Simulation summary

At the DFT (PBE) level, Fe₂O₃ (iron sesquioxide) (C2/c, no. 15) shows a mean atomic volume of 17.3 Å³ per atom. In experiments on Fe2O3 (R-3c), the volume is 10.06 Å³/atom (diffraction).

According to hybrid DFT (HSE06), Na2MgSnTe4 (I-4) has a calculated Eg (direct) of 2.16 eV and a calculated E_gap with SO coupling of 1.79 eV.

At the DFT (r2SCAN) level, Na₂H₈AsPO₁₀ (Pm, no. 6) (at 6 GPa) (remark: doubtful) shows a directionally averaged hole effective mass (harmonic mean) of 6.869 m_e.

According to DFT (LDA), CaSn₂ZnS₄ (P4mm, no. 99) (at 2 GPa) has a calculated energy band gap of 0.00 eV.

According to PBE+U, delafossite ScCuO2 (R-3m) has a mean atomic volume of 13.1 Å³ per atom. Experiment gives it a volume of 12.75 Å³/atom (diffraction).

According to HSE (33% exact exchange) defect energies in mass action, ZnTe (dopant: As, doping density: 10^17.9/cm³, growth: 1000 °C at anion share 0.28) has a log10 of the hole concentration in cm⁻³ of 17.76, a log₁₀ of the concentration of compensating charges in cm⁻³ of 14.23, a common logarithm of the solubility per cubic centimeter of 19.71 and a supersaturation (μ − μ_sat) of -0.924 eV.

According to DFT (r2SCAN), Na₂PdCl₄ (sodium tetrachloropalladate(II)) (P4/mmm, no. 123) has a magnetization M of 0.00 μB/atom.

At the vdW-DF3-opt2 level, HoPd₄Au₂Hg (I4/mmm, no. 139) (remark: 4f moments left out) shows a magnetization M of 0.00 μB/atom.

At the DFT (r2SCAN) level, Li4MgRhO6 (C2) shows a magnetization M of 0.00 μB/atom.

According to r2SCAN+U, Rb₂MgCrF₆ (Cmmm, no. 65) has an E_compound − E_competing phases of 30 meV/atom.

At the hybrid DFT (HSE06) level, ScGeO₂N (R3m, no. 160) shows a calculated Eg (direct) of 3.69 eV.

According to DFT (PBE), WSi2Ru (Fm-3m) has a lowest optical phonon frequency at Γ (imaginary shown as negative) of 105.6 cm^-1.

According to DFT (PBE), GdCoSi₂ (Cmcm, no. 63) has a density of 6.83 g/cc, an E_compound − E_competing phases of -7 meV/atom, an E_coh of 5.23 eV/atom and a density of states at the Fermi level of 0.53 per eV per atom.

At the DFT (r2SCAN) level, Ra₂NiPt (P-3m1, no. 164) shows a density of 9.46 g/cc, an E_compound − E_competing phases of 180 meV/atom, an E_coh of 3.62 eV/atom and a density of states at the Fermi level of 0.39 per eV per atom.

According to PBEsol0, Cs₃RbI₄ (Pm-3m, no. 221) (remark: doubtful: it includes the strain energy of another functional's geometry) has an enthalpy of mixing ΔH_mix from the Fm-3m end members RbI and CsI of 6.379 meV/atom.

At the GW (G₀W₀@PBE) level, SiGe (P3m1, no. 156) shows a calculated energy band gap of 0.90 eV. Experimentally, Si0.5Ge0.5 (alloy, amorphous) has an optical gap of 1.43 eV (film, hydrogenated a-Si,Ge:H, about 50 at.% Ge, magnetron sputtered, Tauc plot).